DFT results

compound; symmetry; system; experimental value; theory; remark; result
Rb2Hf3OF12; R-3m; -; volume 14.17 Å³/atom (diffraction); DFT-r2SCAN; -; mean atomic volume 14.2 A^3/atom
GeSbSe; Pnna; at T = 300 K; -; r2SCAN+rVV10; -; "phonon frequency at 50% of cumulative κ_lat (grain size 100 nm) 33 cm-1; phonon frequency at 90% of cumulative κ_lat (grain size 100 nm) 97 cm-1"
aluminum tantalate (AlTaO4); P2/c; -; AlTaO4 (C2/m): volume 11.73 Å³/atom (diffraction); DFT-PBEsol; -; mean atomic volume 10.1 A^3/atom
PbLaAuSeTe2; Cmcm; -; -; DFT-PBEsol; doubtful; "⟨ε∞⟩ 17.56; orientationally averaged refractive index in the long-wavelength limit 4.190"
HfMnGe; P-62m; -; -; r2SCAN+DMFT at 600 K with a fixed double counting, paramagnetic; -; "DMFT gap in the paramagnetic phase 0.0 eV; largest unscreened (instantaneous) local moment along one axis within DMFT 2.46 μ_B; largest dynamically screened local magnetic moment along a single axis in the paramagnetic phase (DMFT) 1.60 μ_B"
TiNb3In2C2; P3m1; -; -; DFT-r2SCAN; -; "Ti 3d PDOS at EF (states/eV/Ti atom) 0.47; Nb 4d PDOS at EF (states/eV/Nb atom) 0.56; In 5s PDOS at EF (states/eV/In atom) 0.005; In 5p PDOS at EF (states/eV/In atom) 0.11; C 2p PDOS at EF (states/eV/C atom) 0.043"
rhodium phosphate (RhPO4); Imma; -; -; DFT-r2SCAN; -; "C44 41.6 GPa; C55 73.0 GPa; C66 56.4 GPa"
ZrAu3; Pmmn; (010) slab, ZrAu-terminated, with 2 Au beneath; -; DFT-r2SCAN; -; E_vac − EF 3.64 eV
LaxBi1−xScO3 (x = 0.5)/BaxSr1−xTiO3 (x = 0.5) heterojunction on Ba0.5Sr0.5TiO3(001); -; -; -; a dielectric-dependent hybrid with spin–orbit coupling; this method failed a lab check: barrier for electrons; CBO (Ba0.5Sr0.5TiO3 − La0.5Bi0.5ScO3) -1.180 eV
Mg2CdZn2Te5; I-4m2; -; -; r2SCAN+rVV10; -; "maximum phonon frequency 302 cm-1; zone-center wavenumber νLO of the highest longitudinal mode 302 cm-1; arithmetic mean of the phonon frequencies 135 cm-1; Debye temperature ΘD based on the mean phonon frequency ⟨ω⟩ 259 K; width of the widest forbidden frequency range between phonon bands 50 cm-1; ZPVE 25.1 meV per atom"
Zr6Rh5Cu; Immm; -; -; DFT-r2SCAN; -; "σ_abs/V for a small spherical nanoparticle in water at λ = 400–700 nm 20 μm²/μm³; σ_abs/V for a small spherical nanoparticle in water at λ = 700–1350 nm 5.0 μm²/μm³"
Li4NpO5; I4/m; -; -; DFT-r2SCAN; -; "elastic stiffness c44 68.37 GPa; largest atomic spin magnetic moment 0.961 μ_B; isotropic Poisson ratio (VRH) 0.232; polycrystalline P-wave velocity 5.382 km s⁻¹; polycrystalline shear wave velocity 3.181 km s⁻¹; elastic Debye temperature θD 490.7 K"